First-principles data

Compound, Space group, System, Functional, Volume per atom [Å3/atom], experiment
Ca2Cu5Co4AuGe4O24, "Fddd, #70", -, DFT-r2SCAN, 9, -
Hf2MnRh intermetallic, "P4/mmm, #123", -1.6% uniaxial strain along [110], DFT-HSE06, 16, -
Mg2GeSeBr2Cl2, "P3m1, #156", -, DFT-r2SCAN, 27, -
Y3Rh2PtZn3 intermetallic, "P-62m, #189", -, DFT-r2SCAN, 19, -
Pb2Sn6Se7S, "Cm, #8", -1% biaxial strain in the (010) plane, rev-vdW-DF2, 27, -
elemental phosphorus, "R-3m, #166", -, r²SCAN+D3(BJ), 26, "P (Cmce): volume 19.03 Å³/atom (293 K, diffraction)"
Zr2PdZn intermetallic, "P4/mmm, #123", -, DFT-r2SCAN, 19, -
NiCu2Zn3, P4/mmm, -, optB88-vdW, 13, -